First-principles data

Crystal	Symmetry	System	Functional	Remark	Result	experiment
CaPu4O12	C2/m	-	r2SCAN	-	hole effective mass along b 2.5 m₀; hole effective mass along a 18 m₀	-
C8H32B6CrO2	P21/c	at 6 GPa	r²SCAN+rVV10	not the ground state	a 8.395 angstrom; lattice parameter b 7.766 angstrom; cell parameter along the c axis 11.66 angstrom; average nearest-neighbor distance 1.172 angstrom; longest Cr bond length in the first coordination shell 1.942 angstrom; relative change in volume ΔV/V0 -19.08 %	C8H32B6CrO2 (P21/c): a = 9.224, b = 8.725 Å (single crystal, 193 K, single-crystal X-ray diffraction, on the paper's own axes)
Cs4Au3	I-43d	-	r2SCAN	-	average volume per atom 45.1 Å³/atom	-
MgIrZn4	P6/mmm	-	r2SCAN	-	hyperbolic window width 0.00 eV; average interband ε₂ between 800 and 2500 nm 31	-